First-principles data

Within r2SCAN meta-GGA, lanthanum nickel ruthenium arsenide (LaNiRuAs₂) (No. 129) is found to have a states at the Fermi level per eV per atom of its element (La 5d) of 0.75, a states at the Fermi level per eV per atom of its element (La 4f) of 0.11, a states at the Fermi level per eV per atom of its element (Ni 3d) of 0.75, a states at the Fermi level per eV per atom of its element (Ru 4d) of 0.76, a states at the Fermi level per eV per atom of its element (As 4s) of 0.054 and a states at the Fermi level per eV per atom of its element (As 4p) of 0.34.
Within vdW-DF-cx, the Rh-Cu compound Rh₅Cu (No. 123) is found to have a formation energy of 0.0 eV per atom.
Within r2SCAN meta-GGA, α-B (at T = 300 K) is found to have a lattice thermal conductivity of 120 W/(m K), an isotopically pure lattice thermal conductivity of 140 W/(m K), a lattice thermal conductivity in 100 nm grains of 37 W/(m K), a lattice thermal diffusivity of 47 mm²/s, an isochoric heat capacity of 2.49 MJ/(m³ K) and a heat capacity weighted anharmonic linewidth percent of frequency of 0.22. Experimentally, B (phase not stated) has a thermal conductivity of 27.7 W/(m K) (300 K).
The vacancy-O pair (VGa–ON) in wurtzite GaN was studied in HSE06 hybrid DFT, where its net spin moment (charge -1) equals 1 μB and its net spin moment (charge -2) equals 0 μB.
Within r2SCAN shifted to the HSE06 gap, Rb₂Pu₃AsO₁₂ (No. 1) is found to have a refractive index at 589 nm (at 51° from c) of 2.11, a refractive index at 589 nm (at 22° from a) of 2.31 and a refractive index at 589 nm (at 38° from b) of 2.45.
ordered Rb₀.₇₅Li₀.₂₅Si (No. 62) was studied in r2SCAN meta-GGA, where its field gradient Vzz (Li) equals -0.193 ×10²¹ V/m², its field gradient's asymmetry (Li) equals 0.06, its quadrupole coupling size (Li) equals 0.187 MHz and its highest NQR line (Li) equals 0.093 MHz.
C (No. 139) was studied in r2SCAN+D3(BJ), where its volume equals 7 Å³ per atom. Measurements on C (Fd-3m) find a volume of 5.67 Å³/atom (313 K, diffraction).
Within r2SCAN meta-GGA, the Ca-Rh-In compound Ca₈RhIn₂ (No. 12) is found to have a shear modulus of 14.0 GPa, a Young's modulus of 36.2 GPa, a Poisson ratio of 0.29, a density of 3.15 g/cm³, a hydrostatic bulk modulus of 28.9 GPa and a universal anisotropy index of 0.66.